Simulation summary

compound  symmetry  system  measured  method  remark  result
ilmenite-type NaNbO3  R-3  -  -  DFT-r2SCAN  -  average Na Bader charge 0.89 e; average Nb Bader charge 2.81 e; average O Bader charge -1.23 e
AcAgO6Se2  R-3  -  -  DFT-r2SCAN  -  basal-plane hole effective mass 8.1 m_e; m*h,∥c 9.6 m_e
H10N6P2S  P2_1/c  vacant H site, Wyckoff position 4e at (0.47, 0.23, 0.7)  -  r2SCAN+rVV10 with HSE06 band edges  further charges may be stable  PL band width W(300 K) for electron capture by the 0 state 0.87 eV
GaMo4Se4S4  F-43m  -  -  DFT-r2SCAN  -  CBM effective mass 12.00 m_e
Sr(N3)2  Fddd  -  a = 6.12, b = 11.546, c = 11.826 Å (single crystal, single-crystal X-ray diffraction, on the paper's own axes)  HSE06+D3  -  lattice parameter a 6.093 Å; cell parameter along the b axis 11.513 Å; unit-cell edge length c 11.712 Å
ScMg9N2  R3m  (0001) surface  -  DFT-PBEsol  -  surface formation energy 0.71 J m⁻²
Ge2O6Ti  P4_2/mnm  wavelength: 589  -  HSE06 with independent particles, at long wavelengths  -  HSE06 independent-particle refractive index in the long-wavelength limit 2.06; zero-frequency IPA birefringence from the HSE06 band structure 0.128
UMoC2  Pnma  (001) surface, ending in C over U  -  DFT-r2SCAN  -  outward shift δz of outer C atoms with respect to mid-slab -0.32 Å
BaCuSnP  P4/nmm  119Sn Mössbauer spectrum  -  r2SCAN+rVV10  -  δ(Sn) relative to CaSnO3 or SnO2 2.27 mm/s; ΔEQ(Sn) 0.77 mm/s; electric field gradient Vzz at Sn -9.33 ×10²¹ V/m²; EFG asymmetry parameter η at the Sn site 0.00
AlCr5GaMo  P-4m2  2/2 superlattice  -  DFT-r2SCAN  -  DOS within ~0.4 eV of EF 0.635 states/eV per atom
Co3O12P3Sr  Imma  absolute temperature 600 K  -  r2SCAN+U  -  lattice thermal conductivity along the a axis within a single 100 nm grain 1.9 W/m·K; lattice thermal conductivity κL of an individual 100 nm crystallite along the b axis 1.6 W/m·K; lattice thermal conductivity κL of an individual 100 nm crystallite along the c axis 2.2 W/m·K
spinel MgO4Rh2  -  -  -  DFT-r2SCAN  -  E_form -1.51 eV atom⁻¹
K2Se4TlU  P2/m  -  -  r2SCAN+rVV10  -  VB1–VB2 splitting in the spin channel of the VBM 0.07 eV
F7InSn  P2_1/c  -  -  DFT-r2SCAN  -  electron effective mass along a direction 5° from the reciprocal axis c* 0.42 m_e; me* at 5° from a 0.43 m_e; effective mass of electrons along the crystallographic b axis 0.45 m_e
FeMn2N3  C2/c  -  -  DFT-r2SCAN  -  calculated smallest direct gap 0.44 eV
Al11InO17  P6_3/mmc  mobile holes (h⁺)  -  r2SCAN + SOC  -  thermopower at 600 K for a doping level of 1e+18 cm⁻³ 755 μV/K; thermopower at 600 K for a doping level of 1e+19 cm⁻³ 556 μV/K; thermopower at 600 K for a doping level of 1e+20 cm⁻³ 357 μV/K; thermopower at 600 K for a doping level of 1e+21 cm⁻³ 153 μV/K